Computed values

Formula	Space group	System	Functional	Remark	Result
Nb-Rh compound NbRh5	Cmmm	biaxial ε_∥ = -1.2%, (001) plane	DFT-PBEsol	-	N(E) within ~0.2 eV of E_F 0.796 states/eV per atom; elastic strain energy 5.996 meV atom⁻¹; avg. in-plane stress (+ = tension) -5.851 GPa
C20H13ClS	P-1	-	r2SCAN+rVV10 shifted to the HSE06 gap	-	calculated absorption onset relative to the band gap 0.10 eV; E_onset (direct absorption, α = 10/μm) 2.55 eV; direct absorption coefficient at 589 nm 0.00 per μm; η_max of an ideal 0.5 μm thick solar cell (direct transitions only) 12.2 %
indium gallium fluoride (InGa2F9)	P321	-	hybrid DFT (HSE06)	-	high-frequency dielectric constant ε_∞ 2.16; index of refraction 1.47; optical birefringence 0.023; reflectivity below the band gap 0.036; optical polarizability 10.1 Å³ per formula unit
rubidium lithium vanadium chloride (Rb2LiVCl6)	C2/m	-	hybrid DFT (HSE06)	-	magnitude of the largest V magnetic moment within atomic spheres 1.76 μ_B
Ba2CuTeO6	C2/m	geometry optimized with r2SCAN	PBE0	-	calculated band-gap energy 4.24 eV
Fr2NaCmI6	Fm-3m	-	r2SCAN+rVV10	-	average Fr Bader charge 0.86 e; average Na Bader charge 0.86 e; mean net Bader charge per curium atom 1.79 e; average I Bader charge -0.73 e
cerium gallium bromide (Ce3GaBr3)	Pm-3m	-	r2SCAN+rVV10	One compound that might be among its lowest competing phases, Ce10Ga5Br4 (from the Materials Project, space group I4/mcm, with 38 atoms in its primitive cell), went uncalculated, so the energy above the hull may be too low	E above hull 0.0 meV atom⁻¹
TiAu4Al	C2/m	-	DFT (r2SCAN)	-	real part ε_1 of the complex permittivity for 633 nm light 7.1; imaginary part of the dielectric constant at a wavelength of 633 nm 27
CsSrCO3F	P-6m2	-3% biaxial strain in the (11-20) plane, other dimensions held	TASK	-	electron effective mass 1.39 m_0
Mn2Fe4CoPd5	Pmm2	-	PET-OMat-S (machine-learned potential)	not the ground state	Voigt–Reuss–Hill shear modulus 37.04 GPa; modulus of elasticity (Hill average) 100.8 GPa; max. Γ phonon freq. (computed cell) 240.7 1/cm; VRH Poisson's ratio 0.361; longitudinal sound speed in the polycrystalline material 4.289 km/s; S-wave velocity of the polycrystalline material 2.000 km/s
BeSiAsP	I212121	-	DFT (r2SCAN)	-	electron effective mass for density of states calculations 0.39 m_0; effective density of states at the conduction band edge at room temperature 6.1e+18 cm⁻³; energy difference between the first and second conduction bands 0.32 eV; m_h* 0.39 m_0; density of states effective mass of holes 1.2 m_0; valence-band effective DOS at room temperature 3.2e+19 cm⁻³
platinum monogermanide (PtGe)	P4/nmm	-	hybrid DFT (HSE06)	-	N(E) within ~0.2 eV of E_F 0.130 states/eV per atom
a-O0.6Ga0.4	-	P replacing Ga (P_Ga), site average	hybrid DFT (HSE06)	this method failed its lab check; a learned potential made the glass; only 2 of 6 sites gave a value	(2+/+) level relative to the valence band maximum 3.96 eV; (2+/+) level's depth below the conduction band minimum -0.18 eV; (+/0) level relative to the valence band maximum 2.33 eV; (+/0) level's depth below the conduction band minimum 1.45 eV
AlSbSiS	P3m1	-	rev-vdW-DF2	-	lowest Γ-point phonon frequency excluding acoustic modes (imaginary reported as negative) 70.70 1/cm; average κ_L at room temperature 16.27 W/(m·K); 300 K lattice thermal conductivity (LTC) transverse to the c axis 23.40 W/(m·K); c-axis lattice thermal conductivity at room temperature 2.012 W/(m·K); average lattice thermal conductivity of the isotopically pure crystal at room temperature 16.58 W/(m·K)
barium silver indium telluride (Ba3Ag3InTe6)	Cmc21	-	r2SCAN+rVV10	-	V_zz(In) -2.71 ×10²¹ V/m²; asymmetry parameter of the electric field gradient at In 0.80; In quadrupolar coupling magnitude 50.6 MHz; highest In NQR frequency 7.98 MHz
potassium thallium lanthanum iodide (K2TlLaI6)	R3	-	r2SCAN+rVV10	-	minimum La–I interatomic distance 3.17 angstrom; minimum Tl–I interatomic distance 3.40 angstrom; minimum K–I interatomic distance 3.45 angstrom